When Y3In3HfTe8 in R-3m is calculated with r²SCAN+rVV10, the volume per atom is 34.0 Å^3/atom.

When BaNiSn in C2/m is calculated with r²SCAN+rVV10, the volume per atom is 27.3 Å^3/atom.

When HgZnPdF6 in P-31c is calculated with r2SCAN meta-GGA, the volume per atom is 13.9 Å^3/atom.

We ran r2SCAN meta-GGA on Sn4Sb in I4_1/a and found that its volume per atom is 37.4 Å^3/atom.

When In3As2Sb in Immm ((001)-plane biaxial strain: +1%) is calculated with HISS, the volume per atom is 24.5 Å^3/atom.

When NaPd3Si2 in Imm2 is calculated with r2SCAN meta-GGA, the volume per atom is 16.3 Å^3/atom.

We ran r²SCAN+rVV10 on CaEuSe2 in R-3m and found that its volume per atom is 27.1 Å^3/atom.

We ran r2SCAN meta-GGA on CeNd5N6 in C2/m and found that its volume per atom is 16.9 Å^3/atom.

When K3Tl3MgBr8 in R-3m is calculated with r²SCAN+rVV10, the volume per atom is 36.5 Å^3/atom.

When orthorhombic SrPbO3 is calculated with HSE06 hybrid DFT, the volume per atom is 14.6 Å^3/atom. As measured, SrPbO3 (Pnma) has a volume of 14.54 Å³/atom (diffraction).

We ran PET-OMat-S (machine-learned potential) on MgZn2S2Se in P3m1 (+1% biaxial strain in the (0001) plane) and found that its volume per atom is 22.6 Å^3/atom.

When CoSnF4 in P2_1 is calculated with r²SCAN+U+rVV10, the volume per atom is 14.2 Å^3/atom.

We ran r2SCAN meta-GGA on FeCo in Fd-3m and found that its volume per atom is 11.3 Å^3/atom. When FeCo (Pm-3m) is measured, the volume is 11.66 Å³/atom (diffraction).

When Sc2Pd2Pb in P4/mbm ((110)-plane biaxial strain: +3%) is calculated with r2SCAN meta-GGA, the volume per atom is 20.0 Å^3/atom.

We ran r²SCAN+rVV10 on FeSnAs in Pmmn and found that its volume per atom is 20.2 Å^3/atom.

When LaMo2Si2C in P4/mmm is calculated with vdW-DF3-opt2, the volume per atom is 16.3 Å^3/atom.

When ThCoAs in P-3m1 is calculated with r2SCAN meta-GGA, the volume per atom is 19.4 Å^3/atom.

We ran optPBE-vdW on TeSe2 in C2/m (+2% uniaxial strain parallel to [001]) and found that its volume per atom is 29.0 Å^3/atom.

We ran HSE06 hybrid DFT on wolframite-type GaTaO4 in P2/c ((001)-plane biaxial strain: +1.2%) and found that its volume per atom is 10.7 Å^3/atom.

We ran r2SCAN meta-GGA on Ge2Te3 in P-31m and found that its volume per atom is 30.8 Å^3/atom.

We ran r2SCAN meta-GGA on Sm3SbO7 in Cmcm and found that its volume per atom is 14.0 Å^3/atom.

We ran r2SCAN meta-GGA on Ni2Pd3Au in Pmma and found that its volume per atom is 14.0 Å^3/atom.

When SrIrZn in Imma is calculated with DFT (PBEsol), the volume per atom is 18.9 Å^3/atom.

When Ni4IrCu in C2/m is calculated with r2SCAN meta-GGA, the volume per atom is 11.4 Å^3/atom.